| compound | symmetry | functional | result | expt. |
|---|---|---|---|---|
| Os6B7H | No. 194 | r²SCAN | density 15.25 g/cm³; cohesive energy 6.92 eV/atom; states at Fermi level 0.239 per eV per atom | - |
| Hf2CoCuSn2 | No. 156 | r²SCAN | density 10.88 g/cm³; cohesive energy 5.01 eV/atom; states at Fermi level 0.11 per eV per atom | - |
| Hg5Re2O10 | P21/c | r2SCAN+rVV10 | density 8.77 g/cm³; energy above competing phases -30 meV/atom; cohesive energy 3.98 eV/atom | - |
| Lu2WO6 | No. 149 | r²SCAN | density 8.99 g/cm³; energy above competing phases 108 meV/atom; cohesive energy 6.92 eV/atom | - |
| Rh2PdH2 | No. 139 | r²SCAN | density 10.94 g/cm³; energy above competing phases 104 meV/atom; cohesive energy 3.88 eV/atom; states at Fermi level 0.73 per eV per atom | - |
| CsGaSe2 | No. 122 | GGA-PBE | density 4.43 g/cm³; cohesive energy 3.08 eV/atom | - |
| K2NpO4 | No. 139 | r²SCAN | density 5.17 g/cm³; energy above competing phases -80 meV/atom; cohesive energy 5.21 eV/atom | - |
| perovskite KCuF3 | No. 140 | r²SCAN | density 4.00 g/cm³; cohesive energy 3.87 eV/atom | - |
| 2H-CuScO2 | - | r²SCAN | density 4.56 g/cm³ | - |
| CeCoSi2 | No. 63 | r²SCAN | density 6.38 g/cm³; energy above competing phases -20 meV/atom; cohesive energy 5.24 eV/atom; states at Fermi level 0.80 per eV per atom | - |
| LaIrBH | No. 129 | r²SCAN | density 9.30 g/cm³; energy above competing phases 52 meV/atom; cohesive energy 5.65 eV/atom; states at Fermi level 0.25 per eV per atom | - |
| SbPS4 | No. 80 | GGA-PBE | density 2.41 g/cm³; energy above competing phases 95 meV/atom; cohesive energy 3.25 eV/atom | - |
| cubic Laves phase LuAl2 | No. 227 | GGA-PBEsol | density 6.717 g/cm³; mean distance to the nearest neighbour 2.871 Å; lattice constant a 7.679 Å; mean distance from the Al site to its 6 nearest neighbours 2.715 Å | density = 6.552 g/cm³ (X-ray density), a = 7.742 Å (powder XRD) |
| Ti4NbOs2Cu | No. 123 | r²SCAN | density 10.01 g/cm³; energy above competing phases 58 meV/atom; cohesive energy 6.05 eV/atom; states at Fermi level 0.87 per eV per atom | - |
| L21 Fe2TiSn | - | r2SCAN+rVV10 | density 8.11 g/cm³; energy above competing phases 60 meV/atom; cohesive energy 4.70 eV/atom; states at Fermi level 0.56 per eV per atom | - |
| K2NiAs2 | No. 63 | r2SCAN+rVV10 | density 3.71 g/cm³; energy above competing phases -20 meV/atom; cohesive energy 3.10 eV/atom | - |